intermetallic Pu3Ga4Al7 (C2/m)
functional: DFT (r2SCAN)
convex hull distance ΔE_hull: 0.0 meV/atom
energy of cohesion: 3.72 eV per atom
DOS(EF): 0.54 per eV per atom
γ_band: 17.9 mJ/(mol K²)
crystallographic density Dx: 7.52 g/cm^3
formation energy E_f calculated with spin–orbit coupling (SOC): -0.405 eV per atom

lanthanum mercury silicide LaHgSi (Cmcm)
functional: DFT (r2SCAN)
convex hull distance ΔE_hull: 18 meV/atom
energy of cohesion: 3.67 eV per atom
DOS(EF): 0.42 per eV per atom
γ_band: 2.97 mJ/(mol K²)
crystallographic density Dx: 8.18 g/cm^3
formation energy E_f calculated with spin–orbit coupling (SOC): -0.668 eV per atom

calcium bismuth selenide Ca2Bi2Se5 (P-3m1)
functional: r²SCAN+rVV10
vibrational contribution to the entropy at 50 K: 54.9 J/(mol K)
vibrational contribution to the entropy at 100 K: 146.7 J/(mol K)
vibrational contribution to the entropy at 200 K: 279.9 J/(mol K)
vibrational contribution to the entropy at 298 K: 364.5 J/(mol K)
vibrational contribution to the entropy at 600 K: 518.4 J/(mol K)
vibrational contribution to the entropy at 1000 K: 632.7 J/(mol K)

strontium palladium silicide Sr3Pd7Si2 (R-3m)
functional: DFT (r2SCAN)
convex hull distance ΔE_hull: 5 meV/atom
energy of cohesion: 4.37 eV per atom
DOS(EF): 0.39 per eV per atom
γ_band: 11.0 mJ/(mol K²)
crystallographic density Dx: 7.62 g/cm^3

lanthanum nickel silicide La4Ni3Si (Pmm2)
functional: DFT (r2SCAN)
convex hull distance ΔE_hull: 34 meV/atom
energy of cohesion: 4.70 eV per atom
DOS(EF): 0.82 per eV per atom
γ_band: 15.44 mJ/(mol K²)
crystallographic density Dx: 6.77 g/cm^3

BVO4 (I41/amd)
functional: DFT (PBEsol)
lowest ω_opt(Γ) (< 0 if imaginary): 136.8 1/cm
mean linear thermal expansivity at 300 K: 3.963 ppm/K
CTE perpendicular to c at 300 K: 4.282 ppm/K
CTE ∥ c at 300 K: 3.325 ppm/K
overall Grueneisen parameter (T = 300 K): 1.026
isobaric heat capacity Cp at T = 300 K: 89.34 J/(mol K)

intermetallic HfPdGa2 (P4/mmm)
functional: DFT (r2SCAN)
convex hull distance ΔE_hull: 78 meV/atom
energy of cohesion: 4.60 eV per atom
DOS(EF): 0.40 per eV per atom
γ_band: 3.80 mJ/(mol K²)
crystallographic density Dx: 10.74 g/cm^3
formation energy E_f calculated with spin–orbit coupling (SOC): -0.564 eV per atom

A15 Nb3Bi
functional: DFT (r2SCAN)
convex hull distance ΔE_hull: 0.0 meV/atom
energy of cohesion: 5.44 eV per atom
DOS(EF): 0.31 per eV per atom
γ_band: 2.88 mJ/(mol K²)
crystallographic density Dx: 10.56 g/cm^3
formation energy E_f calculated with spin–orbit coupling (SOC): -0.009 eV per atom

intermetallic YMg2Zn (Cmcm)
functional: DFT (r2SCAN)
convex hull distance ΔE_hull: 31 meV/atom
energy of cohesion: 2.47 eV per atom
DOS(EF): 0.43 per eV per atom
γ_band: 4.00 mJ/(mol K²)
crystallographic density Dx: 3.71 g/cm^3

YNb2Ni2 (I4/mmm)
functional: PBEsol+DMFT
Sommerfeld coefficient γ: 21.150 mJ/(mol K²)

intermetallic Sc2MgRh3 (P-3m1)
functional: DFT (r2SCAN)
convex hull distance ΔE_hull: 0.0 meV/atom
energy of cohesion: 5.29 eV per atom
DOS(EF): 0.26 per eV per atom
γ_band: 3.66 mJ/(mol K²)
crystallographic density Dx: 7.37 g/cm^3

Li2VF5 (C2/c)
functional: r²SCAN+U, quasi-harmonic to first order, at constant pressure, with the electrons' part, if any
CP (r²SCAN+U, T = 300 K): 168.0 J/(mol K)

LuSF (R-3m)
functional: DFT (r2SCAN)
CV,m at 50 K: 17.1 J/(mol K)
CV,m at 100 K: 38.4 J/(mol K)
CV,m at 200 K: 59.4 J/(mol K)
CV,m at 298 K: 66.9 J/(mol K)
CV,m at 600 K: 72.6 J/(mol K)
CV,m at 1000 K: 74.1 J/(mol K)

intermetallic CaLaPd (I4mm)
functional: DFT (r2SCAN)
convex hull distance ΔE_hull: 89 meV/atom
energy of cohesion: 3.86 eV per atom
DOS(EF): 0.92 per eV per atom
γ_band: 6.48 mJ/(mol K²)
crystallographic density Dx: 5.30 g/cm^3

Hf3NbCN2 (I4mm)
functional: PBEsol+DMFT
Sommerfeld coefficient γ: 5.796 mJ/(mol K²)

magnesium zinc tantalum nitride Mg4ZnTa3N8 (R-3m)
functional: DFT (r2SCAN)
convex hull distance ΔE_hull: 76 meV/atom
energy of cohesion: 5.55 eV per atom
DOS(EF): 0.16 per eV per atom
γ_band: 6.2 mJ/(mol K²)
crystallographic density Dx: 8.18 g/cm^3
formation energy E_f calculated with spin–orbit coupling (SOC): -1.137 eV per atom

intermetallic Lu5Tl3 (P63/mcm)
functional: DFT (r2SCAN)
convex hull distance ΔE_hull: 0.0 meV/atom
energy of cohesion: 3.85 eV per atom
DOS(EF): 0.98 per eV per atom
γ_band: 18.48 mJ/(mol K²)
crystallographic density Dx: 11.51 g/cm^3
formation energy E_f calculated with spin–orbit coupling (SOC): -0.418 eV per atom

neodymium ruthenium boride NdRu2B2 (Fddd)
functional: r²SCAN, harmonic
ratio of the frequencies just above and just below the lowest phonon gap in r2SCAN (1 for a gapless spectrum): 1.16
vibrational zero-point energy at the r²SCAN level: 55.9 meV/atom
lattice vibrational entropy (r2SCAN, T = 298 K): 125.0 J/(mol K)

Cu5GaO4 (P-3m1)
functional: PET-MAD, harmonic, at constant volume, on a structure that the potential relaxed and DFT didn't
lattice specific heat Cv at 298 K (harmonic phonons, ML potential): 201 J/(mol K)

(101)-oriented VMo4GeSi2 surface (I4/mcm), 4.3 Å thick
functional: PBEsol+DMFT
Sommerfeld coefficient γ: 10.928 mJ/(mol K²)

Ni-substituted PdSn4 (2 of 4 Pd sites)
functional: DFT (r2SCAN)
relative formation volume: -4.66 %
ΔHf: -0.176 eV/atom
decomposition energy (compound minus competing phases): 0.0073 eV/atom

barium chromium nickel arsenide BaCrNiAs2 (I-4m2), at p = 8 GPa
functional: PBEsol+DMFT
Sommerfeld coefficient γ: 28.965 mJ/(mol K²)

Hf2PtGa2 (P4/mbm)
functional: DFT (r2SCAN)
convex hull distance ΔE_hull: 28 meV/atom
energy of cohesion: 5.66 eV per atom
DOS(EF): 0.31 per eV per atom
γ_band: 3.65 mJ/(mol K²)
crystallographic density Dx: 13.24 g/cm^3
formation energy E_f calculated with spin–orbit coupling (SOC): -0.838 eV per atom

tetragonal β-bismuth(III) oxide (Bi2O3)
functional: DFT (r2SCAN)
CV,m at 50 K: 34.5 J/(mol K)
CV,m at 100 K: 62.5 J/(mol K)
CV,m at 200 K: 92.5 J/(mol K)
CV,m at 298 K: 106.0 J/(mol K)
CV,m at 600 K: 119.0 J/(mol K)
CV,m at 1000 K: 122.5 J/(mol K)
experiment: Bi2O3 (P21/c): heat capacity = 27.2 cal/(mol K) (298 K)

intermetallic SrCuAl2 (Cmcm)
functional: DFT (r2SCAN)
convex hull distance ΔE_hull: 0.0 meV/atom
energy of cohesion: 3.55 eV per atom
DOS(EF): 0.40 per eV per atom
γ_band: 3.80 mJ/(mol K²)
crystallographic density Dx: 3.93 g/cm^3

intermetallic TaCo2 (Fd-3m)
functional: PBEsol+DMFT
Sommerfeld coefficient γ: 17.769 mJ/(mol K²)

Y5AsS4 (I4/m), element: Y
functional: r²SCAN, harmonic, at constant volume
isochoric heat capacity at 298 K from r2SCAN harmonic lattice dynamics: 231 J/(mol K)

RuV5Te12 (C2/m)
functional: r²SCAN+rVV10
convex hull distance ΔE_hull: 129 meV/atom
energy of cohesion: 3.81 eV per atom
DOS(EF): 0.52 per eV per atom
γ_band: 22.0 mJ/(mol K²)
crystallographic density Dx: 6.72 g/cm^3
formation energy E_f calculated with spin–orbit coupling (SOC): -0.396 eV per atom

211 MAX phase vanadium aluminum carbide (V2AlC), element: C
functional: a learned potential, harmonic, on a structure that the potential relaxed and DFT didn't
MLIP ratio of the top to the bottom of the first phonon gap (1 if gapless): 1.65
vibrational zero-point energy calculated with a machine learning force field: 70.5 meV/atom
vibrational entropy at 298 K from a machine-learning potential: 66.0 J/(mol K)
carbon phonon band centre from a machine-learned interatomic potential: 658 1/cm
MLIP-predicted per-axis RMS thermal displacement of C atoms at 298 K: 0.059 Å

InTi4N2S (P-6m2)
functional: DFT (r2SCAN)
convex hull distance ΔE_hull: 25 meV/atom
energy of cohesion: 5.69 eV per atom
DOS(EF): 0.52 per eV per atom
γ_band: 9.84 mJ/(mol K²)
crystallographic density Dx: 5.74 g/cm^3

trigonal iridium ditelluride
functional: Eliashberg theory (on r²SCAN's linear response, with PBEsol's spin-orbit correction)
Sommerfeld coefficient γ (r2SCAN, SOC-corrected where applicable): 8.21 mJ/(mol K²)
anisotropic Eliashberg Tc with the r2SCAN functional (incl. SOC correction, if any): 4.3 K
electron-phonon coupling constant: 0.82
Tc from the isotropic Eliashberg equations using r2SCAN with any SOC correction applied: 4.2 K
spread of the SC gap Δ(k) over the FS (r2SCAN, incl. any SOC correction): 25 %
intrinsic London penetration depth from r²SCAN, with any correction for spin-orbit coupling: 63 nm
experiment: IrTe2 (C2/m): Sommerfeld coefficient = 1.8 mJ/(mol K²) (at low temperatures, from the heat capacity, on a polycrystal)

barium strontium gallium selenide BaSrGa2Se5 (Pbca)
functional: PET-MAD, harmonic, at constant volume, on a structure that the potential relaxed and DFT didn't
lattice specific heat Cv at 298 K (harmonic phonons, ML potential): 215.1 J/(mol K)